Computed values

[HSE] Ni7SiAl8 (I4/mmm, no. 139), closely spaced impurity pair (remark: doubtful: it includes the strain energy of another functional's geometry): pair association energy (negative favors association) = 0.074 eV
[r²SCAN+D3(BJ)-ATM] disilicon dinitride oxide (Cmc21, no. 36), (100) plane strained biaxially by -0.8%: energy difference ΔE with respect to the unstrained lattice = 1.355 meV atom⁻¹, average in-plane stress (tensile positive) = -2.311 GPa
[r²SCAN+U] Bi25FeO39 (R3, no. 146): Fe local moment = 3.76 μB
[r²SCAN+rVV10] Ba2HfTe2S2 (I4/mmm, no. 139): size of the S NMR quadrupolar coupling CQ = 2.06 MHz, highest S NQR frequency = 1.03 MHz
[LDA] BaCuBiSe3 (P21/m, no. 11) (remark: doubtful: it includes the strain energy of another functional's geometry): enthalpy of formation = -0.90 eV/atom
[r²SCAN+rVV10] PdAu3I8 (C2/m, no. 12): V/N = 34.5 Å³ per atom
[r²SCAN] Ru0.75Co0.25Si (P213, no. 198), random alloy: ρ_calc = 7.90 g/cm3
[r²SCAN+SOC] zinc(II) selenide (P3m1, no. 156): V/N = 22.7 Å³ per atom; vs measured: ZnSe (F-43m): volume 22.55 Å³/atom (diffraction)
[r²SCAN+rVV10] La3MgBi5 (P63/mcm, no. 193), neutral La vacancy (V_La), La-rich regime: E_form = 4.04 eV
[HSE06 without dispersion (on r²SCAN+D4's structures)] 1T'-molybdenum(IV) telluride, scheme: MBD-FI, parts: layers: E_exf (HSE06, no dispersion) = -0.8 meV/Å^2
[r²SCAN+SOC] ZnInGaTe2Se2 (P1, no. 1): ratio of electrical conductivity to relaxation time at 900 K without doping = 0.00089 ×10¹⁸ per Ω m s
[r²SCAN] MgMn2Zn (P3m1, no. 156): largest atom-resolved magnetic moment = 4.13 μB, μ_0M_s = 0.00 T, absolute value of the spin polarization at EF = 0.00 %